DFT results

Compound; Space group; Case; Theory; Remark; Result; experimental value
Ti2GaN MAX phase; -; element: Ga; a learned potential, harmonic, on a structure that the potential relaxed and DFT didn't; -; "ratio of the lowest phonon gap's upper edge to its lower (1 if there is no gap) by a learned potential 1.05; zero-point energy by a learned potential 59.9 meV per atom; vibrational entropy at 298 K by a learned potential 82.8 J/(mol K); mean frequency of Ga's vibrations by a learned potential 150 cm⁻¹; root-mean-square displacement of Ga along one axis at 298 K by a learned potential 0.080 Å"; -
LaTiBN; P4/nmm; -; PBEsol+DMFT; -; electronic heat capacity coefficient γ 14.596 mJ/(mol K²); -
La4VOSe6; P63mc; -; DFT-r2SCAN; -; "vibrational entropy (50 K) 64 J/(mol K); vibrational entropy (100 K) 176 J/(mol K); vibrational entropy (200 K) 346 J/(mol K); vibrational entropy (298 K) 456 J/(mol K); vibrational entropy (600 K) 660 J/(mol K); vibrational entropy (1000 K) 811 J/(mol K)"; -
non-crystalline 73Al2O3·27Nb2O5; -; -; r2SCAN+rVV10; a learned potential made the glass; "vibrational entropy at 300 K 1.78 k_B per atom; zero-point energy 85.2 meV/atom"; -
Ru4CoAu4; I4/mmm; -; PBEsol+DMFT; -; electronic heat capacity coefficient γ 86.328 mJ/(mol K²); -
TiTe2; P63/mmc; -; PBEsol+DMFT; -; electronic heat capacity coefficient γ 2.505 mJ/(mol K²); -
Mg2AgGa3; Pmm2; -; DFT-r2SCAN; -; "energy above hull 37 meV/atom; cohesive energy 2.59 eV/atom; states at Fermi level 0.31 per eV per atom; unenhanced Sommerfeld coefficient 4.44 mJ/(mol K²); density 5.60 g/cm³"; -
GaSnO(BO3); Pnma; -; DFT-r2SCAN; -; "vibrational entropy (50 K) 8.4 J/(mol K); vibrational entropy (100 K) 30.8 J/(mol K); vibrational entropy (200 K) 79.8 J/(mol K); vibrational entropy (298 K) 121.8 J/(mol K); vibrational entropy (600 K) 217.7 J/(mol K); vibrational entropy (1000 K) 298.9 J/(mol K)"; -
ScZrFe2; P4/mmm; -; DFT-r2SCAN; -; "energy above hull 203 meV/atom; cohesive energy 4.72 eV/atom; states at Fermi level 1.13 per eV per atom; unenhanced Sommerfeld coefficient 10.60 mJ/(mol K²); density 6.03 g/cm³"; -
MgPd5As; P4/mmm; -; PBEsol+DMFT; -; electronic heat capacity coefficient γ 4.298 mJ/(mol K²); -
non-crystalline Si25Sb15Se60; -; -; r2SCAN+rVV10; a learned potential made the glass; "vibrational entropy at 300 K 4.50 k_B per atom; zero-point energy 35.0 meV/atom"; -
zinc-blende CdTe; -; -; r2SCAN+rVV10; -; "volume at 300 K 34.81 Å³/atom; density at 300 K 5.72 g/cm³; static bulk modulus 43 GPa; bulk modulus at 0 K 42 GPa; bulk modulus at 300 K 42 GPa; heat capacity at constant pressure at 300 K 48.8 J/(mol K)"; volume 34.01 Å³/atom (diffraction), density 5.87 g/cm³ (cubic, 300 K), bulk modulus 42 GPa (zincblende, powder, high-pressure XRD), heat capacity 49.2 J/(mol K) (cubic, 300 K)
ScRh2Si2; I4/mmm; (100) surface, 3.9 Å film; PBEsol+DMFT; -; electronic heat capacity coefficient γ 9.565 mJ/(mol K²); -
YCo2SiP; I4mm; -; PBEsol+DMFT; -; electronic heat capacity coefficient γ 16.520 mJ/(mol K²); -
Cr3Ge; Pm-3n; -; DFT-r2SCAN; -; "energy above hull 37 meV/atom; cohesive energy 3.56 eV/atom; states at Fermi level 0.61 per eV per atom; unenhanced Sommerfeld coefficient 5.76 mJ/(mol K²); density 7.43 g/cm³"; density 7.28 g/cm³ (cubic)
Sr4P2Te; Fd-3m; -; r2SCAN+rVV10; -; "vibrational entropy (50 K) 46.9 J/(mol K); vibrational entropy (100 K) 116.2 J/(mol K); vibrational entropy (200 K) 217.0 J/(mol K); vibrational entropy (298 K) 282.1 J/(mol K); vibrational entropy (600 K) 401.8 J/(mol K); vibrational entropy (1000 K) 490.0 J/(mol K)"; -